According to HSE, FeSe (P2/c) has a theoretical monolayer bandgap Eg of 1.04 eV.
At the r²SCAN level, AgAu (Pmmn) shows a shortest Ag–Ag distance of 2.88 angstrom and a shortest Au–Au distance of 2.88 angstrom.
At the r2SCAN+rVV10 level, CsNdO2 (P63/mmc) shows a modulus of rigidity of 39 GPa and a Young's modulus of 100 GPa.
According to r2SCAN with spin–orbit coupling, electrons in the conduction band of Sr2SnBiP (P2_1/m) (remark: The undoped crystal's own electrons and holes change the coefficient by 10 μV/K or more up to 10¹⁸ per cm³ at 600 K and up to 10¹⁹ at 900 K, and the second set's often at heavier doping and lower temperature too. Those values hang on the gap, and on giving electrons and holes the same relaxation time. r2SCAN usually makes a gap too narrow. HSE06 gives these bands a gap of 0.40 eV) has a thermoelectric power at 900 K and a carrier density of 1e+18 cm⁻³ of -194 uV/K, a thermoelectric power at 900 K and a carrier density of 1e+19 cm⁻³ of -220 uV/K, a thermoelectric power at 900 K and a carrier density of 1e+20 cm⁻³ of -137 uV/K and a thermoelectric power at 900 K and a carrier density of 1e+21 cm⁻³ of -84 uV/K.
At the HSE level, AgPdAuO4 (Imma) shows a theoretical energy band gap of 1.10 eV.
At the r2SCAN+rVV10 level, Cs2LiPS4 (P-1) shows a me* of 1.30 mₑ.
At the r²SCAN level, LaAg2Si2 (I4/mmm) shows a surface energy of the most stable facet and termination of 1.14 J m⁻² and a Φ (lowest-energy face, lowest-energy termination) of 4.02 eV.
At the r²SCAN level, Y8CSe3S4 (R-3m) shows a CIELAB lightness of 63, a CIE 1976 a* coordinate of 15, a CIELAB yellow-blue coordinate b* of 17 and a CIE 1976 a,b chroma of 23.
At the r2SCAN+U+rVV10 level, CuC3H2O4·H2O (Pmn21) shows a sliding energy barrier of 4.66 meV Å⁻² and a sliding barrier ΔE_slide (larger value if there are two inequivalent gaps) of 4.66 meV Å⁻².
At the r²SCAN level, a Sc3Co2Si3(001) slab (Cmcm) (top layer Sc, then Co and, on the other side, top layer ScSi, then Sc) shows an avg. surface energy γs of 1.63 J m⁻² and a mean tensile surface stress averaged over in-plane directions of 1.4 N/m.
At the PET-MAD-S 1.6 (machine-learned potential) level, FrLuO2 (P63/mmc) shows a volume of 18.8 Å^3/atom.
According to r2SCAN+rVV10, Sr8AuBi5 (I-4) has an E above hull of 26 meV atom⁻¹, a cohesive energy (E_coh) of 3.37 eV atom⁻¹, a crystal density of 6.35 g/cm³ and an E_form (SOC) of -1.053 eV atom⁻¹.
At the r²SCAN level, Nd2CuO4-type La2PdO4 shows a ratio of bulk modulus to shear modulus of 2.36, a longitudinal wave speed cL of 5.50 km/s, a transverse wave speed cT of 2.87 km/s, a Debye-averaged speed of sound of 3.21 km/s, a Debye temp. of 388 K and a minimum lattice thermal conductivity κ_min of 1.0 W/m·K.
At the r²SCAN level, thiospinel CoRh2S4 (Fd-3m) shows a ratio of bulk modulus to shear modulus of 2.04, a longitudinal wave speed cL of 5.63 km/s, a transverse wave speed cT of 3.06 km/s, a Debye-averaged speed of sound of 3.42 km/s, a Debye temp. of 396 K and a minimum lattice thermal conductivity κ_min of 0.99 W/m·K.
At the r2SCAN+U level, Ba3NiTa2O9 (P-3m1) shows a 1D u_rms(Ba) at 298 K of 0.075 angstrom, a 1D u_rms(Ni) at 298 K of 0.066 angstrom, a 1D u_rms(Ta) at 298 K of 0.053 angstrom and a 1D u_rms(O) at 298 K of 0.081 angstrom.
At the HSE level, SrZnPF (P4/nmm) shows an electronic dielectric constant of 6.00, an optical refractive index of 2.45, a n_max − n_min of 0.564, a sub-bandgap reflectance of 0.176 and an electronic polarizability of 10.8 Å³ per formula unit.
According to r²SCAN, Sc2ZrCuO (P4/mmm) has a density of states at the Fermi level of 0.46 per eV per atom.
At the HSE06 with spin–orbit coupling level, YAg3Se3 (R-3) shows a relaxation-time-normalized electrical conductivity of the undoped crystal at 900 K of 0.00049 ×10¹⁸ per Ω m s.
According to r2SCAN+rVV10, I-42d SiO2(100) on I-42d AgAlTe2(110) has a shortest interatomic distance across the interface of 1.68 angstrom.
According to r2SCAN with HSE06 band edges, a S antisite on the Tl site (S_{Tl}) in Tl3BS3 (P2_1/m) (Wyckoff position 4f (0.28, 0.55, 0.67)) (remark: further charges may be stable) has an E_ZPL (hole capture, initial charge 0) of 0.76 eV, a lattice reorganization energy λ (h⁺ capture, initial q = 0) of 0.91 eV, a mean energy of the phonons coupled to hole capture by a centre of charge 0 of 18 meV, a lower bound on the Huang–Rhys factor S for hole capture in charge state 0 of 50.6 and a classical hole capture barrier (q = 0) of 0.01 eV.
According to r2SCAN shifted to the HSE06 gap, Ac2IrO6 (P2_1/c) has a theoretical offset of the absorption onset above the band gap of 0.15 eV, a threshold energy for direct absorption of 10 per micrometer of 2.25 eV, a direct optical absorption coefficient α at λ = 589 nm of 0.67 per μm and a photovoltaic efficiency limit of a 0.5 μm film from direct optical transitions of 18.8 %.
According to optB88-vdW, AgGa3As2Te2 (P-4m2) has a ΔEf of -0.26 eV atom⁻¹.
At the r²SCAN level, Ca10V6O25 (P-6) shows an E above hull of 0.0 meV atom⁻¹, a cohesive energy (E_coh) of 6.02 eV atom⁻¹ and a crystal density of 3.13 g/cm³.
According to r²SCAN, Ba3SnNb2O9 (P-3m1) has an E above hull of 123 meV atom⁻¹, a cohesive energy (E_coh) of 6.04 eV atom⁻¹, a crystal density of 6.16 g/cm³ and an E_form (SOC) of -2.854 eV atom⁻¹.
According to r²SCAN, HfPt5Sb (P4/mmm) has a B0 of 195 GPa.
At the SOGGA level, ZrAgAl (P-6m2) (uniaxial strain ∥ [0001]: +0.75%) shows a volume of 18.1 Å^3/atom.
According to r2SCAN with spin–orbit coupling, holes in La2Si2O7 (C2/m) has a thermoelectric power at 300 K and a carrier density of 1e+18 cm⁻³ of 682 uV/K, a thermoelectric power at 300 K and a carrier density of 1e+19 cm⁻³ of 485 uV/K, a thermoelectric power at 300 K and a carrier density of 1e+20 cm⁻³ of 292 uV/K and a thermoelectric power at 300 K and a carrier density of 1e+21 cm⁻³ of 127 uV/K.
According to r2SCAN+rVV10, a sheet of TaMoS3Te (P2/m) (1 layer) has an energy of cleavage of 0.41 J m⁻².
According to r²SCAN, Ba3Zn4Ga4 (Immm) has a shortest Ga–Ga distance of 2.58 angstrom, a distance between the nearest zinc and gallium atoms of 2.63 angstrom and a distance between the nearest barium and zinc atoms of 3.44 angstrom.
At the r²SCAN level, gamma-Ni (spin-unpolarized) shows a volume of 10.4 Å^3/atom. Experiment gives Ni (Fm-3m) a volume of 10.94 Å³/atom (293 K, diffraction).
At the r2SCAN+rVV10 level, Y8Ge3TeSe4 (R-3m) shows a plasma frequency of 3.55 eV, a Fermi velocity vF (rms) of 7.36 ×10⁵ m/s, a ρλ of 28.9 ×10⁻¹⁶ Ω m², a lowest Drude plasma frequency of 3.54 eV, a plasma frequency along the direction where it is highest of 3.57 eV and a ρ × λ (best axis) of 28.8 ×10⁻¹⁶ Ω m².
At the r²SCAN level, a BaMn2Ge2(001) slab (I4/mmm) (top layer a half layer of Ba, then Ge) shows a mean tensile surface stress (τ11 + τ22)/2 of 0.6 N/m.